CaCu5 (P6/mmm) by DFT-PBE → atomic volume 15.3 A^3/atom
YPb3 (Pm-3m) by DFT-r2SCAN → atomic volume 28.7 A^3/atom [experiment: volume 28.05 Å³/atom (diffraction)]
GaSbBP₃ (P3m1) by PBE+D3 → atomic volume 19.6 A^3/atom
copper (Cu) (Fm3̄m), at 6 GPa by GFN1-xTB (tight binding) → atomic volume 13.0 A^3/atom [experiment: Cu (Fm-3m) at ambient pressure: volume 11.81 Å³/atom (diffraction)]
Cs₃AuSe (cesium gold selenide) (Pnma) by DFT-PBE → atomic volume 56.0 A^3/atom
GaBAs₂ (P4̄m2), +1.2% biaxial strain in the (001) plane by DFT-PBE → atomic volume 18.9 A^3/atom
CoNi3Ge2Si2 (Pm), +1% uniaxial strain along [001] by DFT-PBEsol → atomic volume 12.4 A^3/atom
YGaN₂ (yttrium gallium nitride) (P3m1) by DFT (LDA) → atomic volume 14.2 A^3/atom
SrCaS2 (P-3m1) by r2SCAN+rVV10 → atomic volume 25.3 A^3/atom
ordered In₀.₂₅Ga₀.₇₅As (R3m) by MACE-MPA-0 (machine-learned potential) → atomic volume 25.2 A^3/atom
SiGe (P-6m2), -1.2% biaxial strain in the (10-10) plane by GFN1-xTB (tight binding) → atomic volume 22.8 A^3/atom
ordered Mg₂.₅Cd₀.₅Bi₂ (R3m) by DFT-r2SCAN → atomic volume 29.0 A^3/atom